First-principles data

Formula & Space group & System & measured & Theory & Remark & Result \\
\hline
Sn$_2$GaMg$_3$ & Cmmm & - & - & DFT (r2SCAN) & - & unscreened plasma energy of free electrons 7.25 eV; least unscreened plasma energy over polarisations 6.79 eV; lowest plasmon 13.01 eV; plasmonic quality −ε1/ε2 at 633 nm 0.62; sunlight absorbed by an opaque piece 22 %; daylight through a 10 nm film 11 % \\
AuBaGe$_3$ & I4mm & - & - & PBEsol with spin–orbit coupling & - & highest phonon energy 26 meV \\
Ca2LaAlN & P4/mmm & neutral La-on-Ca antisite, 30-atom cell & - & r²SCAN+rVV10 & - & density of states within about 0.4 eV of the Fermi level 0.656 states/eV per atom \\
Ir$_2$AlSr$_6$O$_{12}$ & C2/m & - & - & DFT (r2SCAN) & - & magnetisation 0.12 T; spin polarisation at Fermi level -100 % \\
2H-LaBr$_2$ & P6$_3$/mmc & at 300 K & - & r²SCAN+rVV10 & - & cubic forces at classical thermal displacements percent of harmonic 21; four phonon percent of heat carrying phonons scattering 14; tunnelling percent of conductivity 1 \\
MgSi & P2$_1$/m & - & - & DFT (r2SCAN) & - & shear modulus 37 GPa; Young's modulus 93 GPa \\
4H-SiC & P63mc & C on Si's site next to O on C's site & - & hybrid DFT (HSE06) & - & transition level above valence band (+2/+1) 1.30 eV; transition level below conduction band (+2/+1) 1.84 eV; transition level above valence band (+1/0) 2.52 eV; transition level below conduction band (+1/0) 0.62 eV \\
Y$_2$GeCl$_8$ & C2/m & - & - & DFT (r2SCAN) & - & r2SCAN gap without the coupling 3.13 eV \\
CaIn2I2Br2 & C2/m & - & - & r²SCAN+rVV10 & - & theoretical least direct gap with spin-orbit coupling 2.99 eV \\
Zn$_9$Mg$_2$La$_3$ & Immm & - & - & DFT (r2SCAN) & - & bulk modulus 63 GPa \\
α-GeTe & R3m & Co at an interstitial site & - & r²SCAN+rVV10 with HSE06 band edges & - & zero phonon line (hole capture at charge 0) 0.46 eV; relaxation energy (hole capture at charge 0) 0.30 eV \\
NaLaC₂O₆ & No. 26 & - & - & DFT (r2SCAN) & - & rms displacement at 298 K (Na, a) 0.106 Å; rms displacement at 298 K (Na, b) 0.141 Å; rms displacement at 298 K (Na, c) 0.119 Å; rms displacement at 298 K (La, a) 0.077 Å; rms displacement at 298 K (La, b) 0.074 Å; rms displacement at 298 K (La, c) 0.077 Å \\
Ga2TaSbO8 & Cmmm & - & - & DFT (r2SCAN) & - & energy above hull 43 meV/atom; cohesive energy 5.44 eV/atom; density 7.29 g/cm³; formation energy with spin-orbit coupling -2.195 eV/atom \\
BiRhZr & F$\bar{4}$3m & holes & - & r²SCAN with spin–orbit coupling & The undoped crystal's own electrons and holes change the coefficient by 10 μV/K or more up to 10¹⁸ per cm³ at 900 K, and the second set's often at heavier doping and lower temperature too. Those values hang on the gap, and on giving electrons and holes the same relaxation time. HSE06 gives these bands a gap of 1.25 eV & Seebeck coefficient at 600 K (doping 1e+18 per cm³) 613 μV/K; Seebeck coefficient at 600 K (doping 1e+19 per cm³) 416 μV/K; Seebeck coefficient at 600 K (doping 1e+20 per cm³) 228 μV/K; Seebeck coefficient at 600 K (doping 1e+21 per cm³) 96 μV/K \\
Al$_3$Ni$_2$U & P6/mmm & - & - & DFT (r2SCAN) & - & field gradient Vzz (Ni) -0.43 ×10²¹ V/m²; field gradient's asymmetry (Ni) 0.12; quadrupole coupling size (Ni) 1.68 MHz; highest NQR line (Ni) 0.844 MHz; field gradient Vzz (Al) -1.63 ×10²¹ V/m²; field gradient's asymmetry (Al) 0.17 \\
C$_{18}$H$_{12}$BrNO$_3$ & P1 & - & - & r²SCAN+rVV10 & - & electrons per atom (filled shells, C 2p) 2.8; band centre from the valence band top (filled shells, C 2p) -4.87 eV; electrons per atom (filled shells, H 1s) 0.7; band centre from the valence band top (filled shells, H 1s) -5.82 eV; electrons per atom (filled shells, O 2p) 4.3; band centre from the valence band top (filled shells, O 2p) -4.75 eV \\
Fe$_{16}$U$_6$Si$_7$C & Fm$\bar{3}$m & - & - & DFT (r2SCAN) & - & mean Bader basin volume (U) 18.9 Å³; mean Bader basin volume (Fe) 12.0 Å³; mean Bader basin volume (Si) 14.9 Å³; mean Bader basin volume (C) 12.8 Å³ \\
NiRh$_3$ & Pmmm & (110) surface, 4.3 Å film & - & DFT (r2SCAN) & doubtful & work function 5.10 eV \\
CrInCaF$_6$ & P312 & - & - & DFT (LDA) & doubtful: it includes the strain energy of another functional's geometry & formation energy -3.02 eV per atom \\
NbYO$_4$ & P2/c & - & - & HSE06+BSE & - & binding energy of the lowest direct exciton 1.081 eV; energy of the lowest bright exciton 4.873 eV; refractive index at 589 nm with excitons 2.232 \\
Ba3MgPt2O9 & P-3m1 & - & - & DFT (r2SCAN) & - & theoretical band gap with spin-orbit coupling 0.00 eV \\
Al$_5$CuLa & P4/mmm & - & - & DFT (r2SCAN) & - & field gradient Vzz (La) 3.15 ×10²¹ V/m²; field gradient's asymmetry (La) 0.00; quadrupole coupling size (La) 15.7 MHz; highest NQR line (La) 3.36 MHz; field gradient Vzz (Cu) -0.73 ×10²¹ V/m²; field gradient's asymmetry (Cu) 0.00 \\
BN & P$\bar{6}$m2 & at 1.5 GPa & BN (P-6m2) at ambient pressure: optical gap 6.04 eV (deep-UV cryogenic micro-photoluminescence of the exciton) & hybrid DFT (HSE06) & - & theoretical band gap 5.62 eV \\
Cs$_3$AsF$_7$ & P4/mbm & - & - & DFT (r2SCAN) & - & electron mass (along c) 13 m_e \\
La2PdPtZn & P21/m & - & - & DFT (r2SCAN) & - & quadrupole coupling size (Zn) 8.87 MHz; highest NQR line (Zn) 2.66 MHz \\
HoSmTl$_2$S$_4$ & P2/m & - & - & r²SCAN+rVV10 & - & electron density of states mass 1.5 m_e; effective density of conduction states at 300 K 4.8e+19 per cm³; distance to the next conduction band 0.00 eV; hole mass 0.36 m_e; hole density of states mass 0.39 m_e; effective density of valence states at 300 K 6.1e+18 per cm³ \\
Au$_2$SrBa & P4/mmm & - & - & DFT (r2SCAN) & - & elastic constant (C11) 63.1 GPa; elastic constant (C12) 28.3 GPa; elastic constant (C13) 28.2 GPa; elastic constant (C33) 64.6 GPa; elastic constant (C44) 15.5 GPa; elastic constant (C66) 18.6 GPa \\
Li6NBr3 & Ibca & C on N's site, site 8a at 0 0 0 & - & r²SCAN with HSE06 band edges & - & zero phonon line (hole capture at charge -1) 2.60 eV; relaxation energy (hole capture at charge -1) 0.74 eV; mean phonon energy (hole capture at charge -1) 45 meV; lower bound on the Huang Rhys factor (hole capture at charge -1) 16.2; classical barrier to nonradiative capture (hole capture at charge -1) 1.18 eV; emission peak if radiative (hole capture at charge -1) 1.87 eV \\
Ti$_3$CBi & Pm$\bar{3}$m & - & - & OFR2 & - & magnetic moment 0.00 μB per atom \\
SrCa(O2)2 & C2 & at 300 K & - & DFT (r2SCAN) & - & lattice thermal conductivity 5.5 W/(m K); isotopically pure lattice thermal conductivity 5.6 W/(m K); lattice thermal conductivity in 100 nm grains 4.1 W/(m K); lattice thermal diffusivity 2.3 mm²/s; isochoric heat capacity 2.45 MJ/(m³ K); heat capacity weighted anharmonic linewidth percent of frequency 2.0 \\
TaHf$_3$CN$_3$ & P4/mmm & - & - & DFT-PBEsol & - & lowest optical phonon at the zone centre (negative if imaginary) 105.6 cm⁻¹; resistivity from phonons at 300 K (in the basal plane) 13.81 μΩ cm; resistivity from phonons at 300 K (along c) 17.98 μΩ cm; electron-phonon coupling constant λ 0.773; electrons' mean free path at 300 K 4.952 nm \\
Bi$_3$YLa$_2$ & Immm & - & - & r²SCAN+rVV10 & - & states at Fermi level with spin-orbit coupling 0.16 per eV per atom \\